With r²SCAN, we obtain for AlB2-type yttrium diboride a ρph(300 K) in the ab plane of 14.18 micro-ohm cm, a c-axis electron-phonon resistivity at room temperature of 15.70 micro-ohm cm, a λep of 0.415 and an electron mean free path at room temperature of 9.719 nm. As measured, it has a resistivity of 39 μΩ cm (single crystal, in the basal plane, 293 K) and a resistivity of 39 μΩ cm (298 K).
With PBEsol, we obtain for AgAl4 (I4/mmm) (constrained to the CuAl4 lattice) a ρph(300 K) in the ab plane of 3.705 micro-ohm cm, a c-axis electron-phonon resistivity at room temperature of 6.872 micro-ohm cm, a λep of 0.329 and an electron mean free path at room temperature of 18.32 nm.
Calculations on Hf2Ge (I4/mcm) (-2.4% biaxial strain in the (001) plane) with PBEsol yield a ρph(300 K) in the ab plane of 30.23 micro-ohm cm, a c-axis electron-phonon resistivity at room temperature of 12.79 micro-ohm cm, a λep of 0.274 and an electron mean free path at room temperature of 8.702 nm. Measurements on unstrained Hf2Ge (I4/mcm) find a resistivity of 40 μΩ cm (polycrystal, 293 K, four-probe).
Calculations on NbSiAs (P4/nmm) ((001) plane strained biaxially by -3.6%, remaining dimensions unchanged) with PBEsol (remark: doubtful: the k-mesh, or the interpolation on it, may be too coarse) yield a ρph(300 K) in the ab plane of 21.72 micro-ohm cm, a c-axis electron-phonon resistivity at room temperature of 34.16 micro-ohm cm, a λep of 0.138 and an electron mean free path at room temperature of 19.21 nm. In experiments on unstrained NbSiAs (P4/nmm), the resistivity is 410 μΩ cm (300 K).
With r²SCAN, we obtain for hcp zinc a ρph(300 K) in the ab plane of 5.688 micro-ohm cm, a c-axis electron-phonon resistivity at room temperature of 5.447 micro-ohm cm, a λep of 0.382 and an electron mean free path at room temperature of 18.53 nm. In experiments on Zn (P63/mmc), the resistivity is 5.8 μΩ cm (in the basal plane, heading says room temperature, text says near 0 C), the resistivity is 6.13 μΩ cm (hexagonal, single crystal, along c, 293 K) and the electron–phonon coupling constant is 0.38 (by McMillan's formula, from measured Tc with mu* = 0.13).
Calculations on Mo2AsB (P-6m2) (constrained to the Mo2AsP lattice) with PBEsol yield a ρph(300 K) in the ab plane of 34.05 micro-ohm cm, a c-axis electron-phonon resistivity at room temperature of 38.59 micro-ohm cm, a λep of 0.449 and an electron mean free path at room temperature of 4.577 nm.
With PBEsol, we obtain for D022 tantalum trialuminide (remark: doubtful) a ρph(300 K) in the ab plane of 24.31 micro-ohm cm, a c-axis electron-phonon resistivity at room temperature of 22.44 micro-ohm cm, a λep of 0.121 and an electron mean free path at room temperature of 30.10 nm. Measurements on it find a resistivity of 141.9 μΩ cm.
With PBEsol, we obtain for 3R-calcium digermanide a ρph(300 K) in the ab plane of 55.29 micro-ohm cm, a c-axis electron-phonon resistivity at room temperature of 29.50 micro-ohm cm, a λep of 0.157 and an electron mean free path at room temperature of 13.35 nm.
With PBEsol, we obtain for TaTiMoP3 (P3m1) (remark: doubtful) a ρph(300 K) in the ab plane of 79.86 micro-ohm cm, a c-axis electron-phonon resistivity at room temperature of 46.02 micro-ohm cm, a λep of 0.279 and an electron mean free path at room temperature of 5.761 nm.
Calculations on L10 TiGa (P4/mmm) with r²SCAN yield a ρph(300 K) in the ab plane of 12.35 micro-ohm cm, a c-axis electron-phonon resistivity at room temperature of 26.99 micro-ohm cm, a λep of 0.343 and an electron mean free path at room temperature of 7.190 nm.
Calculations on LaNi2B2C (lanthanum nickel borocarbide) (I4/mmm) with PBEsol yield a ρph(300 K) in the ab plane of 12.75 micro-ohm cm, a c-axis electron-phonon resistivity at room temperature of 21.66 micro-ohm cm, a λep of 0.290 and an electron mean free path at room temperature of 8.797 nm.
With r²SCAN, we obtain for IrPt (P-6m2) (remark: doubtful) a ρph(300 K) in the ab plane of 23.72 micro-ohm cm.
Calculations on yuanjiangite (AuSn) (under an applied pressure of 4 GPa) with PBEsol yield a ρph(300 K) in the ab plane of 9.480 micro-ohm cm, a c-axis electron-phonon resistivity at room temperature of 12.87 micro-ohm cm, a λep of 0.468 and an electron mean free path at room temperature of 10.88 nm. In the lab, AuSn (P63/mmc) at ambient pressure shows a resistivity of 8 μΩ cm (298 K).
With PBEsol, we obtain for hcp technetium (P6_3/mmc) a ρph(300 K) in the ab plane of 15.52 micro-ohm cm, a c-axis electron-phonon resistivity at room temperature of 11.14 micro-ohm cm, a λep of 0.886 and an electron mean free path at room temperature of 4.183 nm. Experiment gives it a resistivity of 23 μΩ cm, a resistivity of 18.2 μΩ cm (hcp, conductivity) and an electron–phonon coupling constant of 0.66 (by McMillan's formula).
With PBEsol, we obtain for Zr2Ni (I4/mcm) a ρph(300 K) in the ab plane of 62.99 micro-ohm cm, a c-axis electron-phonon resistivity at room temperature of 72.26 micro-ohm cm, a λep of 0.727 and an electron mean free path at room temperature of 2.306 nm.
Calculations on hexagonal molybdenum phosphide (under an applied pressure of 16 GPa) with r²SCAN yield a ρph(300 K) in the ab plane of 10.01 micro-ohm cm, a c-axis electron-phonon resistivity at room temperature of 7.316 micro-ohm cm, a λep of 0.263 and an electron mean free path at room temperature of 12.88 nm.
Calculations on Hf2CN (R-3m) with r²SCAN yield a ρph(300 K) in the ab plane of 10.73 micro-ohm cm, a c-axis electron-phonon resistivity at room temperature of 11.84 micro-ohm cm, a λep of 0.464 and an electron mean free path at room temperature of 9.743 nm.
With PBEsol, we obtain for AlB2-type ZrB2 (P6/mmm) a ρph(300 K) in the ab plane of 4.496 micro-ohm cm, a c-axis electron-phonon resistivity at room temperature of 5.647 micro-ohm cm, a λep of 0.115 and an electron mean free path at room temperature of 50.81 nm. When it is measured, the resistivity is 9.2 μΩ cm (298 K) and the resistivity is 9.2 μΩ cm (AlB2 type, 293 K).
Calculations on Ru2Al3 (I4/mmm) with PBEsol yield a ρph(300 K) in the ab plane of 6.820 micro-ohm cm, a c-axis electron-phonon resistivity at room temperature of 22.05 micro-ohm cm, a λep of 0.166 and an electron mean free path at room temperature of 21.20 nm.
Calculations on AlB2-type HfB2 (P6/mmm) with PBEsol yield a ρph(300 K) in the ab plane of 4.405 micro-ohm cm, a λep of 0.122 and an electron mean free path at room temperature of 49.12 nm. As measured, it has a resistivity of 10 μΩ cm.
Calculations on Nb2ZrC3 (P-3m1) with PBEsol yield a ρph(300 K) in the ab plane of 22.62 micro-ohm cm, a c-axis electron-phonon resistivity at room temperature of 21.86 micro-ohm cm, a λep of 0.627 and an electron mean free path at room temperature of 5.124 nm.
Calculations on NbGa3 (I4/mmm) with PBEsol yield a ρph(300 K) in the ab plane of 24.37 micro-ohm cm, a c-axis electron-phonon resistivity at room temperature of 22.97 micro-ohm cm, a λep of 0.120 and an electron mean free path at room temperature of 25.39 nm.
With r²SCAN, we obtain for Sc2C (discandium carbide) (R-3m) (remark: doubtful) a ρph(300 K) in the ab plane of 37.80 micro-ohm cm, a c-axis electron-phonon resistivity at room temperature of 325.6 micro-ohm cm, a λep of 0.185 and an electron mean free path at room temperature of 6.529 nm.
Calculations on Mo2CAl (P-6m2) (on the lattice of Mo2CSi) with r²SCAN yield a ρph(300 K) in the ab plane of 27.27 micro-ohm cm, a c-axis electron-phonon resistivity at room temperature of 79.71 micro-ohm cm, a λep of 0.615 and an electron mean free path at room temperature of 3.299 nm.
Calculations on NbMo (P4/mmm) (3/3 SL) with PBEsol yield a ρph(300 K) in the ab plane of 5.572 micro-ohm cm, a c-axis electron-phonon resistivity at room temperature of 7.126 micro-ohm cm, a λep of 0.330 and an electron mean free path at room temperature of 13.02 nm.
Calculations on fcc calcium (Fm-3m) ((111) plane strained biaxially by +1%) with PBEsol yield a ρph(300 K) in the ab plane of 9.048 micro-ohm cm and an electron mean free path at room temperature of 16.59 nm. Experiment gives unstrained Ca (Fm-3m) a resistivity of 3.36 μΩ cm (polycrystal, 293 K, handbook value).
With PBEsol, we obtain for RuCu (P-6m2) (remark: doubtful) a ρph(300 K) in the ab plane of 13.73 micro-ohm cm and an electron mean free path at room temperature of 3.729 nm.
With PBEsol, we obtain for famatinite Cu3SbS4 (I-42m) (under an applied pressure of 12 GPa) (remark: doubtful) a ρph(300 K) in the ab plane of 119.0 micro-ohm cm, a c-axis electron-phonon resistivity at room temperature of 174.7 micro-ohm cm, a λep of 0.294 and an electron mean free path at room temperature of 6.718 nm.
With PBEsol, we obtain for RuO2 (P42/mnm) a ρph(300 K) in the ab plane of 39.18 micro-ohm cm, a c-axis electron-phonon resistivity at room temperature of 40.61 micro-ohm cm, a λep of 0.930 and an electron mean free path at room temperature of 4.365 nm. As measured, RuO2 (P42/mnm) has a resistivity of 35 μΩ cm (rutile, 300 K) and a resistivity of 36 μΩ cm (along c, 295 K, AC four-probe).
With PBEsol, we obtain for ZrTaC2 (P4/mmm) a ρph(300 K) in the ab plane of 18.07 micro-ohm cm, a c-axis electron-phonon resistivity at room temperature of 14.27 micro-ohm cm, a λep of 0.577 and an electron mean free path at room temperature of 6.428 nm.
With r²SCAN, we obtain for LaIr3B2 (P6/mmm) (remark: doubtful) a ρph(300 K) in the ab plane of 67.31 micro-ohm cm, a λep of 1.016 and an electron mean free path at room temperature of 5.337 nm.
Calculations on ordered Hf0.5Ti0.25Zr0.25N (I-4m2) with r²SCAN yield a ρph(300 K) in the ab plane of 23.00 micro-ohm cm, a c-axis electron-phonon resistivity at room temperature of 32.35 micro-ohm cm, a λep of 1.024 and an electron mean free path at room temperature of 3.091 nm.